Computed values

Sc9O3N7 (Cm) / DFT (r2SCAN) / compression modulus: 183 GPa
barium oxide (BaO) (P63/mmc) / DFT (PBEsol) / lowest optical phonon frequency at Γ (imaginary shown as negative): 75.88 cm^-1 / mean κ_lat (T = 300 K): 5.276 W/m·K / phonon thermal conductivity perpendicular to the c-axis at 300 K: 4.493 W/m·K / lattice contribution to the c-axis thermal conductivity at 300 K: 6.844 W/m·K / mean phonon thermal conductivity κ_ph at 300 K, excluding phonon-isotope scattering: 5.287 W/m·K; vs experimental value: BaO (Fm-3m): thermal conductivity 2.3 W/(m K) (300 K), thermal conductivity 3 W/(m K) (ceramic, 298 K)
V3BaO8 (P-1) / r²SCAN+U / constant-volume specific heat capacity at 298 K: 0.530 J/g·K
CdHoCsTe3 (Cmcm), Pr(Cd) / r²SCAN+rVV10 with HSE06 band edges / number of unpaired electrons outside 4f shells in charge state +1: 0.00 / number of unpaired electrons outside 4f shells in charge state 0: 1 / number of unpaired electrons outside 4f shells in charge state -1: 0.00
ZrSc2N2 (Immm) / DFT (r2SCAN) / G: 108 GPa / Young's modulus: 266 GPa / Poisson ratio: 0.23 / ρ_calc: 4.90 g cm⁻³ / modulus of hydrostatic compression: 162 GPa / universal anisotropy: 0.08
SrRb2I2Cl2 (I4/mmm) / r²SCAN+rVV10 / energy above the hull (EAH): 45 meV atom⁻¹ / E_coh per atom: 3.49 eV per atom / ρ_calc: 3.38 g cm⁻³ / SOC-corrected formation energy: -2.181 eV per atom
Nb6Mg3O11 (P-3m1), neutral V(Nb), Nb-rich / DFT (r2SCAN) / unrelaxed defect formation energy: 6.03 eV / ΔM_net: 1 μ_B
Sr10Mg5W2Mo3O30 (C2/m) / DFT (r2SCAN) / energy above the hull (EAH): 0.0 meV atom⁻¹ / E_coh per atom: 5.84 eV per atom / ρ_calc: 5.75 g cm⁻³ / SOC-corrected formation energy: -2.944 eV per atom
Cu3AuS2 (R32) / DFT-LDA / harmonic average of the effective mass of holes over crystal directions: 1.112 mₑ
ZnAuSc2 (P4/mmm) / DFT (r2SCAN) (remark: metallic, and in good metals electrons carry most of the heat) / Pugh ratio (K/G): 1.93 / v_l: 4.60 km/s / sound velocity v_T (shear mode): 2.55 km/s / average sound velocity: 2.84 km/s / Debye temperature: 318 K / minimum lattice thermal conductivity: 0.76 W/m·K
ilmenite-type LiNbO3 (R-3), Te substituting for Nb, 1 in 8 / GW (G0W0 from HSE06) / calculated largest E_g near the Fermi energy: 3.059 eV / calculated energy gap between occupied and unoccupied states: 1.886 eV; vs experimental value: undoped LiNbO3 (R3c): band gap 4.0 eV (approximate value)
Bi(0001) on Ga2O3(010) (β-gallia structure) / r²SCAN+rVV10 (remark: this method failed a lab check: a work of adhesion's change between two substrates) / work of separation: 0.560 J/m^2 / adhesion energy W_ad (capped at twice the metal's surface energy): 0.559 J/m^2 / contact angle: 37.2 deg
CoMgP (P4/nmm) / DFT (r2SCAN) / intraband plasma frequency: 3.46 eV / Fermi-surface rms average of v_F: 3.95 ×10⁵ m/s / interconnect figure of merit ρλ: 16.5 ×10⁻¹⁶ Ω m² / minimum plasma frequency: 2.12 eV / maximum plasma frequency: 3.97 eV / product of resistivity and electron mean free path along the most favourable axis: 12.6 ×10⁻¹⁶ Ω m²
Ge2Se5 (C2/c) / r²SCAN+rVV10 / V/N: 26.9 Å3/atom
Pt3MnSr2Si4 (P-4m2) / DFT (r2SCAN) / formation energy per atom: -0.86 eV per atom
C16H20N2O8 (P-1) / r²SCAN+rVV10 / conduction-band effective mass 27° off the bc-plane normal: 1.5 mₑ / electron m* at 8° relative to [1−1−1]: 4.4 mₑ
Rh2Si2Se (P21) / r²SCAN+rVV10 / total magnetic moment per atom: 0.00 μB/atom
CoLa2NaO6 (P21/c) / r²SCAN+U / 5d-projected electron count per La site in the occupied bands: 1.1 / centroid of the occupied La 5d PDOS (E_VBM = 0): -2.24 eV / 4f-projected electron count per La site in the occupied bands: 0.2 / centroid of the occupied La 4f PDOS (E_VBM = 0): -1.38 eV / 3d-projected electron count per Co site in the occupied bands: 6.7 / centroid of the occupied Co 3d PDOS (E_VBM = 0): -4.61 eV
ReAlGe (P4/nmm) / LAK / average electron effective mass: 0.41 mₑ
Cu2Cs2TeSe (Pm) / hybrid DFT (HSE06) / frequency of the highest optical mode at Γ in the computed cell: 304.3 cm^-1 / energy relative to the composition-weighted average of CsCuSe and CsCuTe in their Cmcm forms: 3.923 meV atom⁻¹
Mg3Eu2H10 (C2/m) / DFT (r2SCAN) / formation energy per atom: -0.43 eV per atom
(001)-oriented ReNb surface (Cmmm) / DFT (PBEsol) / γ_surf: 3.20 J/m^2
Zn2AuLiGe (I4mm) / PBEsol+SOC / density of states within about 0.2 eV of the Fermi energy: 0.356 states/eV per atom
Ru6Ti5 (Immm), -1% biaxial strain in the (100) plane / DFT (r2SCAN) / longest Ru bond length in the first coordination shell: 3.035 Å / lattice strain perpendicular to the (100) planes: 0.987 %